hcp Zn: theory against experiment

Young's modulus: calculated: RPBE 84.1 GPa; optB86b-vdW 102 GPa; r2SCAN meta-GGA 112 GPa; r2SCAN+rVV10 123 GPa; revPBE+D3 129 GPa; DFT (PBE) 95.4 GPa; DFT (PBEsol) 116 GPa; SCAN 117 GPa; r2SCAN+D4 119 GPa; MACE-MPA-0 (machine-learned potential) 58.82 GPa; HSE06 hybrid DFT 113 GPa; rVV10 79.8 GPa; DFT-LDA 121 GPa; HSE06+D3 137 GPa | experiment: 105 GPa (rolled); 100 GPa (hcp)
Cohesive energy: calculated: r2SCAN+rVV10 1.68 eV/atom; r2SCAN meta-GGA 1.47 eV/atom | experiment: 31.25 kcal/mol, or 1.355 eV per atom (heat of atomisation at 298 K); 1.35 eV per atom (hcp); 130.5 kJ/mol, or 1.353 eV per atom (heat of sublimation)
C11: calculated: revPBE 144 GPa; DFT-LDA 211 GPa; revPBE+D3 204 GPa; AM05 209 GPa; PBE+D3 190 GPa; r2SCAN meta-GGA 201 GPa; SCAN 229 GPa; LAK 175 GPa; DFT (PBE) 168 GPa; DFT (PBEsol) 195 GPa; optB88-vdW 175 GPa; HSE06 hybrid DFT 190 GPa; vdW-DF-cx 199 GPa; MACE-MPA-0 (machine-learned potential) 130 GPa | experiment: 161 GPa (hcp, single crystal, 298 K); 165 GPa (hexagonal, single crystal, 298 K); 159 GPa (single crystal)
C12: calculated: r2SCAN meta-GGA 49.7 GPa; HSE06 hybrid DFT 37 GPa; AM05 54.1 GPa; OFR2 60.6 GPa; DFT (PBE) 44.4 GPa; r2SCAN+rVV10 52.4 GPa; DFT (PBEsol) 54.1 GPa; SCAN 60.4 GPa; RPBE 37.2 GPa; vdW-DF3-opt2 54.7 GPa; HSE06+D3 46.8 GPa; optB86b-vdW 52.7 GPa; CHGNet 0.3.0 (machine-learned potential) 67.08 GPa; DFT-LDA 64.4 GPa | experiment: 34.2 GPa (hcp); 36.4 GPa (single crystal, 300 K)
Superconducting temperature: calculated: r2SCAN, by Allen and Dynes formula 0.57 K; r2SCAN, by McMillan's formula 0.56 K; r2SCAN meta-GGA 0.48 K | experiment: 0.88 K (zero field); 0.85 K; 0.9 K (hexagonal); 0.852 K (calorimetric)
C33: calculated: r2SCAN+D4 74.5 GPa; DFT (PBE) 58.7 GPa; HSE06 hybrid DFT 61.4 GPa; optB86b-vdW 61 GPa; r2SCAN+rVV10 76.4 GPa; DFT (PBEsol) 79.6 GPa; RPBE 47.1 GPa; revPBE+D3 89.2 GPa; r2SCAN meta-GGA 56.3 GPa; revTPSS 90.3 GPa; OFR2 61.6 GPa; PBE+D3 80.4 GPa; PET-OMAD-S (machine-learned potential) 74.67 GPa; r2SCAN+D3 79.8 GPa | experiment: 63.5 GPa (hexagonal, single crystal, 298 K); 61 GPa (hcp); 63.47 GPa (hcp, single crystal, 295 K, adiabatic); 64 GPa (hexagonal, single crystal)
Density: calculated: r2SCAN meta-GGA 7.57 g/cm³; vdW-DF-cx 7.59 g/cm³; PBE+D3(BJ) 7.618 g/cm³; r2SCAN+rVV10 7.71 g/cm³; DFT (PBE) 7.135 g/cm³; DFT (PBEsol) 7.676 g/cm³ | experiment: 7100 kg/m³, or 7.1 g/cm³ (hcp, 293 K); 7.14 g/cm³ (hexagonal close-packed); 7.133 g/cm³ (at STP); 7.13 g/cm³ (distorted hcp)
Plasma energy: calculated: vdW-DF2 9.042 eV; r2SCAN meta-GGA 9.243 eV; revPBE 9.048 eV; rev-vdW-DF2 9.133 eV; PBE+D3 9.262 eV; revPBE+D3(BJ) 9.243 eV; PBEsol+D3(BJ) 9.346 eV; DFT (PBE) 9.052 eV; RPBE 9.027 eV; DFT-LDA 8.273 eV; optB88-vdW 9.51 eV; WC 9.231 eV; LDA (VWN) 9.216 eV; DFT (PBEsol) 9.214 eV | experiment: 10.01 eV; 10 eV
Lattice constant c: calculated: RPBE 5.172 Å; DFT-LDA 4.656 Å; DFT (PBE) 5.085 Å; r2SCAN meta-GGA 4.954 Å; DFT (PBEsol) 4.796 Å; r2SCAN+rVV10 4.75 Å; PBE0 5.05 Å; revPBE+D3 4.673 Å; PBE+D3 4.759 Å; SCAN 4.952 Å; MS2 4.857 Å; r2SCANh 4.983 Å; LAK 4.946 Å; HSE06 hybrid DFT 5.065 Å | experiment: 4.96 Å (hcp); 4.945 Å (hcp, 298 K); 4.94 Å (hcp, 298 K); 4.947 Å (hcp, 298 K)
Longitudinal speed of sound: calculated: LAK 4.36 km/s; RPBE 3.84 km/s; optB86b-vdW 4.13 km/s; DFT (PBEsol) 4.36 km/s; MACE-MPA-0 (machine-learned potential) 3.44 km/s; vdW-DF-cx 4.27 km/s; DFT-LDA 4.46 km/s; DFT (PBE) 4.04 km/s; BEEF-vdW 3.72 km/s; r2SCAN meta-GGA 4.29 km/s; PET-OMAD-S (machine-learned potential) 3.906 km/s; AM05 4.37 km/s; revTPSS 4.37 km/s; r2SCAN+D3 4.47 km/s | experiment: 4.2 km/s (isotropic); 4210 m/s, or 4.21 km/s (rolled)